Calculated properties

SnGeVO6 (P42nm), 119Sn Mössbauer spectrum | r2SCAN meta-GGA | Sn IS vs. CaSnO3 or SnO2: 0.12 mm/s | tin quadrupole splitting Δ: -0.49 mm/s | Vzz at the Sn nucleus: 5.88 ×10²¹ V/m² | tin electric field gradient (EFG) asymmetry parameter: 0.04
monoclinic C14H19NO4 (No. 4) | r2SCAN+rVV10 | enthalpy of formation: -0.31 eV atom⁻¹
orthorhombic EuNi2P4 (europium nickel phosphide) (No. 70) | r2SCAN meta-GGA | ρ × λ (worst axis): 39.5 ×10⁻¹⁶ Ω m²
tetragonal Cu2MgSiSe4 (No. 121) | r2SCAN meta-GGA | valence-band hole effective mass within the ab plane: 0.87 m0 | effective mass of holes in the c direction: 1.0 m0
Cd4SSeTe2 (Pmmm) | MVS | density of states within about 0.4 eV of the Fermi energy: 0.189 states/eV per atom
orthorhombic RbNaCuF6 (rubidium sodium copper fluoride) (No. 46) | r2SCAN meta-GGA | Vzz at the Rb nucleus: -3.26 ×10²¹ V/m² | rubidium electric field gradient (EFG) asymmetry parameter: 0.83 | Rb quadrupolar coupling constant CQ (absolute value): 10.5 MHz | maximum rubidium nuclear quadrupole resonance (NQR) frequency: 5.85 MHz | Vzz at the Na nucleus: -2.11 ×10²¹ V/m² | sodium electric field gradient (EFG) asymmetry parameter: 0.37
orthorhombic Pb3S2Se (No. 71) | SG4 | calculated E_gap: 0.27 eV
orthorhombic Cd7HgSeTe7 (No. 25) | Stillinger-Weber (force field) | Voigt–Reuss–Hill shear modulus: 19.91 GPa | aggregate Young's modulus Y (VRH): 51.84 GPa | νH: 0.302 | longitudinal wave speed cL in a polycrystal: 3.383 km/s | transverse acoustic velocity vT in polycrystalline form: 1.802 km/s | Debye temperature (elastic): 186.5 K
MgTi2O4 spinel (No. 227), (110) plane strained biaxially by +3%, remaining dimensions unchanged | r2SCAN meta-GGA | average nearest-neighbor distance ⟨dNN⟩: 2.027 Å | smallest first-neighbour distance of oxygen: 2.005 Å | maximum first-shell bond length around oxygen: 2.087 Å
hexagonal Zr3ZnPtNiAl3 (No. 174) | DFT (PBEsol) (remark: doubtful: the average over energy may be far from the value at the Fermi level itself, and can even change the other way) | density of states within about 0.2 eV of the Fermi energy: 0.422 states/eV per atom
A15 trichromium silicide, -2% equibiaxial strain in (111) | PET-OMAD-S (machine-learned potential) | cell volume per atom: 10.8 Å^3/atom [lab value: unstrained Cr3Si (Pm-3n): volume 11.81 Å³/atom (diffraction)]
CaMg14Zr (P4/mmm), neutral Mg vacancy (site 2 of 5), 32-atom cell | r2SCAN meta-GGA | mean radial displacement of the defect's first coordination shell (positive outward): -0.031 Å | maximum host-atom displacement Δr_max: 0.077 Å
monoclinic La2N2Se (No. 15) | r2SCAN meta-GGA | effective mass of electrons along the crystallographic c axis: 0.39 m0 | me* along b: 0.61 m0 | electron effective mass perpendicular to the bc plane: 0.71 m0
monoclinic Na2Mn2S3 (sodium manganese sulfide) (No. 15) | r2SCAN and HSE06 | strongest IR peak position: 285 cm^-1 | band strength A of the most intense IR absorption: 403 km/mol | sum of IR intensities: 1598 km/mol | frequency of the highest polar LO mode: 356 cm^-1
monoclinic LiGa(SO4)2 (No. 12) | HSE06 hybrid DFT | calculated E_gap: 6.47 eV
KHICl (Pm) | r2SCAN meta-GGA | electronic band gap at the r2SCAN level without SOC: 4.58 eV
rhombohedral Zn4TeSe3 (No. 160), vacant Se site (Vac_Se), Wyckoff position 3a (0, 0, 0.56) | r2SCAN+rVV10 with HSE06 band edges (remark: further charges may be stable) | zero-phonon line for hole capture in charge state +1: 0.91 eV | average phonon energy for hole capture in charge state +1: 13 meV | classical hole capture barrier (q = +1): 0.00 eV
Rb2FeF5 (P4/mmm), +3% uniaxial strain along [001] | HSE06 hybrid DFT | cell length a: 6.253 Å | lattice constant c: 4.085 Å | ρ: 3.345 g cm⁻³ | average nearest-neighbor distance ⟨dNN⟩: 2.203 Å | smallest first-neighbour distance of fluorine: 1.907 Å | maximum first-shell bond length around fluorine: 2.042 Å
tetragonal ThIrSi3 (thorium iridium silicide) (No. 107), (1 0 0) surface plane | r2SCAN meta-GGA | surface energy: 1.38 J m⁻²
c-indium(III) oxide, C–Zr defect pair (C_O–Zr_In) | HSE06 hybrid DFT (remark: the host may rearrange around C_O–Zr_In(+5); C_O–Zr_In(+5) may not be converged) | metastable E(6+/5+) - E_VBM: 0.83 eV | metastable E_CBM - E(6+/5+): 1.77 eV | metastable E(5+/4+) - E_VBM: 1.98 eV | metastable E_CBM - E(5+/4+): 0.62 eV
orthorhombic VSbO5 (No. 62) | r2SCAN+U | cell volume per atom: 16.0 Å^3/atom
3C-silicon carbide, B–vacancy defect pair (B_Si–Vac_Si) | HSE06 hybrid DFT (remark: B_Si–v_Si can rearrange into a lower defect; v_Si can rearrange into a lower defect) | complex binding energy for B_Si′ + Vac_Si^× → (B_Si–Vac_Si)′ (positive if bound): 0.20 eV | complex binding energy for B_Si′ + Vac_Si′ → (B_Si–Vac_Si)′′ (positive if bound): -0.26 eV
vimsite (calcium metaborate dihydrate), mobile electrons | HSE06 with spin–orbit coupling | Seebeck coefficient S at T = 300 K and doping concentration 1e+18 cm⁻³: -417 μV/K | Seebeck coefficient S at T = 300 K and doping concentration 1e+19 cm⁻³: -225 μV/K | Seebeck coefficient S at T = 300 K and doping concentration 1e+20 cm⁻³: -75 μV/K
beta-silver metavanadate (No. 8), vacant O site (Va_O), Wyckoff position 2a (0.43, 0, 0.85) | r2SCAN with HSE06 band edges | no. of unpaired electrons for defect charge +2: 0.00 | no. of unpaired electrons for defect charge +1: 1 | no. of unpaired electrons for defect charge -1: 1
monoclinic Cd5ZnS2Te4 (No. 8), (001) plane strained biaxially by +3%, remaining dimensions unchanged | BEEF-vdW | calculated Eg^dir: 0.445 eV
claudetite I (arsenic(III) oxide) | BLYP (remark: it relaxed far from the starting structure) | enthalpy of formation: -1.21 eV atom⁻¹ [lab value: formation enthalpy -312.8 kcal/mol for As4O6 (monoclinic, 298 K)]
hexagonal Sc-Ni-Al compound Sc2NiAl3 (No. 194) | r2SCAN meta-GGA | N_3d(EF) of Sc in states/(eV·Sc atom): 1.14 | N_3d(EF) of Ni in states/(eV·Ni atom): 0.66 | N_3p(EF) of Al in states/(eV·Al atom): 0.22
monoclinic BaTiGe2O7 (No. 5) | r2SCAN meta-GGA | bulk/shear modulus ratio: 1.94 | speed of longitudinal sound waves: 5.95 km/s | vt: 3.29 km/s | vm: 3.67 km/s | Debye characteristic temperature: 460 K | minimum lattice thermal conductivity: 1.2 W m⁻¹ K⁻¹
triclinic C9H11AlO2Se (No. 2) | r2SCAN+rVV10 | per-atom electron population of the occupied O(2p) states: 4.7 | O 2p-band center vs. VBM (occupied states): -4.87 eV | per-atom electron population of the occupied Se(4p) states: 3.8 | Se 4p-band center vs. VBM (occupied states): -2.12 eV
cubic Cu3TaSe4(110) covered by tetragonal Si3Ge(112) [diamond structure (110)] | r2SCAN+rVV10 with HSE06 band edges | VBO (Si3Ge − Cu3TaSe4): 0.829 eV | CBO (Si3Ge − Cu3TaSe4): -0.741 eV
rhombohedral CaZn2WO6 (calcium zinc tungsten oxide) (No. 146) | r2SCAN meta-GGA | calculated Eg^dir: 3.410 eV
Zr4RhIn (P4/mmm) | HSE06 hybrid DFT | density of states within about 0.2 eV of the Fermi energy: 0.512 states/eV per atom